Computed values

Within r2SCAN, GaZn$_2$BaP (No. 107) is found to have a formation enthalpy of -0.54 eV per atom.
Within HSE06, Cs2KTlCl4 (P2/m) is found to have a calculated bandgap of 4.85 eV.
The O 1s level in high-temperature hexagonal Al$_2$BaO$_4$ (reference: IrO2, in space group 136) was studied in r2SCAN, where its binding energy with respect to the top of the valence band equals 528.33 eV, its core-level binding energy shift equals -1.67 eV, its initial-state CLS equals -4.25 eV and its core-hole screening contribution to the binding energy shift equals 2.59 eV.
Within r2SCAN+rVV10, ZrLi$_2$TeO$_6$ (No. 146) is found to have a formation enthalpy of -2.35 eV per atom.
Nb on Zr's site in Zr3GeO8 (I-42m) (site 2a at 0 0 0) was studied in r2SCAN with HSE06 band edges, where its (+/0) donor level above the valence band equals 3.39 eV, its (+/0) donor level below the conduction band equals 2.34 eV and its (0/-) acceptor level above the valence band equals 4.81 eV.
Within r2SCAN, a film of Hf$_2$Pd on H-terminated diamond(110) is found to have an interfacial energy σ of 0.39 J/m2.
Within WC, MgPb2SSe2 (P3m1) is found to have a conduction-band effective mass of 0.24 m₀.
BaF$_4$ (No. 11) was studied in r2SCAN, where its shortest F–F bond length equals 1.60 angstrom and its NN Ba–F separation equals 2.67 angstrom.
NbZr$_3$Si$_2$ (No. 63) was studied in r2SCAN, where its volume equals 18.5 Å³ per atom.
Manganese on the zirconium site (MnZr) in Zr$_7$Ba$_2$O$_{16}$ (No. 148) (position 3a, x/a = 0, y/b = 0, z/c = 0) was studied in r2SCAN with HSE06 band edges, where its no-phonon line energy for hole trapping by the defect in charge state -1 equals 2.94 eV, its reorganization energy for hole capture by the q = -1 defect equals 1.22 eV, its mean energy of the phonons coupled to hole capture by a centre of charge -1 equals 62 meV, its Huang–Rhys factor (lower bound) for hole capture in the -1 charge state equals 19.8, its ΔE$_b$ (classical, nonradiative hole capture, q = -1) equals 0.61 eV and its emission peak energy for radiative hole capture in charge state -1 equals 1.72 eV.
zinc-blende MnTe was studied in r2SCAN+rVV10, where its largest atomic magnetic moment equals 4.34 μ_B, its saturation magnetization equals 0.00 T and its energy gain of the FM state over the most stable alternative spin configuration equals -110 meV per magnetic atom. Experiment gives MnTe (P63/mmc) an ordered moment of 4.62 μB (single crystal, for Mn, 2 K, single-crystal neutron diffraction).
Co$_3$Ni$_2$O$_8$ (No. 2) was studied in r2SCAN+U, where its net spin moment equals 0.00 μ_B/atom.
Y5Ge6 (Cmmm) was studied in r2SCAN, where its volumetric mass density equals 5.95 g cm⁻³, its signed distance to the hull of all other phases (positive above) equals 45 meV atom⁻¹, its cohesive energy E$_c$ equals 4.85 eV per atom and its total DOS at the Fermi energy equals 0.38 per eV per atom.
Cs2PbSi (I41/a) was studied in r2SCAN, where its K$_0$ equals 13 GPa.
Within vdW-DF2, SnSeHBr (R3m) is found to have a lowest zone-center optical phonon frequency (negative if imaginary) of -407.3 cm^-1.
Within r2SCAN+rVV10, hexagonal C(0001) on Au(111) is found to have a work of interfacial separation of 0.51 J/m2, a d$_{min}$ (film–substrate) of 3.43 angstrom and a junction contact potential of -0.75 eV.
A neutral indium-site vacancy (VIn) (site 1 of 3) in GaIn$_5$P$_4$Sb$_2$ (No. 21) (24-site supercell, all Δμ = 0 relative to the elemental phases) was studied in MACE-MPA-0 (machine-learned potential), where its formation energy E$_f$ equals 1.48 eV.
PbAlOsO6 (P312) was studied in r2SCAN, where its electron density-of-states effective mass equals 4.5 m₀, its effective DOS N$_c$ (T = 300 K) equals 2.4e+20 cm^-3, its separation between the lowest conduction band and the next one of the same spin equals 0.38 eV, its hole effective mass m$_p$* equals 2.1 m₀, its density-of-states mass m$_d$* for holes equals 3.5 m₀ and its effective density of states in the valence band at 300 K equals 1.6e+20 cm^-3.
Within r2SCAN, MnPbLi$_3$O$_6$ (No. 1) is found to have a NN Mn–O separation of 1.74 angstrom, a NN Li–O separation of 1.91 angstrom and a NN Pb–O separation of 2.07 angstrom.
A neutral Sn-on-Ru antisite (next to 6 Sn and 3 U) in URuSn (P31m) (27-atom cell) was studied in PBEsol, where its average displacement of first-nearest-neighbor atoms away from the defect site equals 0.111 angstrom and its maximum atomic displacement in the host lattice equals 0.176 angstrom.
Ag2SO4 (I-42m) was studied in r2SCAN (remark: signs depend on the cell's orientation), where its r$_{63}$ equals -3.20 pm/V and its r$_{41}$ equals -0.39 pm/V.
amorphous 26.6Al$_2$O$_3$–40.5SiO$_2$–32.9BaO (mol%) was studied in r2SCAN (remark: a learned potential made the glass), where its total dielectric constant (electronic + ionic) equals 8.183.
Within r2SCAN, the (011) surface of Pd3P (Pnma) is found to have a specific surface energy of 1.32 J/m2.
Zn4Hg2Se4TeS (Cm) was studied in Stillinger-Weber (force field), where its lowest zone-center optical phonon frequency (negative if imaginary) equals 46.57 cm^-1.